At the r²SCAN level, Ca2AgGaN (P21/m) shows a nearest-neighbour bond length d(Ga–N) of 1.94 Å, a nearest-neighbour bond length d(Ca–N) of 2.40 Å and a smallest silver–silver separation d_min of 2.94 Å.
When unstrained Mg3V2O8 (Cmce) is measured, the optical gap is 3.85 eV (fundamental absorption boundary, optical absorption). According to r²SCAN+D3(BJ), Mg3V2O8 (Cmce) (under uniaxial strain of +3.6% in the [001] direction) has a calculated smallest valence-to-conduction band gap at the same k-point of 3.717 eV.
According to HSE06, MgVSi2O6 (C2/c) has a high-frequency dielectric constant ε∞ of 2.90, an index of refraction (n) of 1.70, a linear birefringence of 0.016, a reflectance R (hν < Eg) of 0.068 and an αe of 10.3 Å³ per formula unit.
According to r²SCAN, Cs2Co3S4 (P63/mmc) has a mean net atomic charge of Cs from Bader analysis of 0.80 e, a mean net atomic charge of Co from Bader analysis of 0.58 e and a mean net atomic charge of S from Bader analysis of -0.84 e.
Experimentally, Fe0.5Cu0.5Cr2S4 (alloy, Fd-3m) has an electronic permittivity of 15.5 (infrared reflectivity fit with Drude). At the r²SCAN+U and HSE06 level, CuFeCr4S8 (F-43m) shows a high-frequency dielectric constant ε∞ of 10.3, an ionic permittivity of 2.80, an index of refraction (n) of 3.22, a linear birefringence of 0.000, a reflectance R (hν < Eg) of 0.276 and an αe of 44.6 Å³ per formula unit.
Experiment gives Se (P3221) a volume of 26.10 Å³/atom (diffraction). According to HSEsol, trigonal Se (P3221) has an atomic volume of 26.8 Å³ per atom.
At the r²SCAN+rVV10 level, Na2BiSbSe4 (I-4m2) shows an energy above the convex hull of 36 meV per atom, a crystal binding energy relative to isolated atoms of 3.07 eV per atom, a crystallographic density Dx of 5.69 g/cm^3 and an E_form (SOC) of -0.733 eV per atom.
According to WC+SOC, CdGa3 (Cmmm) (under uniaxial strain of +2% in the [010] direction) has a mean density of states in a window of roughly ±0.2 eV centred on EF of 0.360 states/eV per atom and a Fermi velocity averaged over the Fermi surface of 11.77 10⁵ m/s.
According to r²SCAN with HSE06 band edges, magnesium on the copper site in CaCuN (P42/mmc) (at the allowed chemical potentials that minimize its formation energy) (remark: further charges may be stable) has a defect formation energy at the valence band maximum (q = +1) of 0.01 eV and a defect formation energy at the valence band maximum (q = 0) of 1.38 eV.
Experiment gives PbS (Fm-3m) a longitudinal speed of sound of 3.65 km/s (from the elastic moduli and density), a transverse speed of sound of 1840 m/s (cubic, 298 K) and a Debye temperature of 227 K (cubic, single crystal). According to PBE+D3, galena (PbS) (Fm-3m) has a sound velocity, longitudinal of 3.64 km s⁻¹, a transverse sound speed cT of 2.06 km s⁻¹ and a θ_Debye of 221 K.
At the r²SCAN level, Sc2TiIr3 (P4/mmm) shows a PDOS(EF) of scandium 3d orbitals per eV per atom of Sc of 0.24, a PDOS(EF) of titanium 3d orbitals per eV per atom of Ti of 0.73 and a PDOS(EF) of iridium 5d orbitals per eV per atom of Ir of 0.28.
According to r²SCAN+rVV10, the BaAg2SnTeSe3(01-1) surface (P1) (top layer a half layer of Ba, then Se, from the bulk band edges) has an E_vac − E_VBM of 3.23 eV.
According to r²SCAN, a neutral W vacancy in Y5TaWO12 (C2) (W-rich) has a formation energy of 1.86 eV.
According to r²SCAN+rVV10, Na2LaHoTe4 (P2/m) has an electron DOS mass mde of 0.85 m_0, an effective density of states for electrons at T = 300 K of 2e+19 per cm³, an energy separation between the two lowest conduction bands of 0.05 eV, an effective mass (holes) of 0.78 m_0, a DOS effective mass m*_DOS (holes) of 1.2 m_0 and an effective DOS Nv (T = 300 K) of 3.3e+19 per cm³.
At the r²SCAN+U+rVV10 shifted to the HSE06 gap level, Cs2CdCrBr6 (I4/mmm) shows an index of refraction at 589 nm for light polarized perpendicular to the c-axis of 2.09 and an index of refraction for c-polarized light (589 nm) of 2.92.
At the PET-OMat-S (machine-learned potential) level, TiRu7 (Fm-3m) shows an atomic volume of 14.0 Å³ per atom.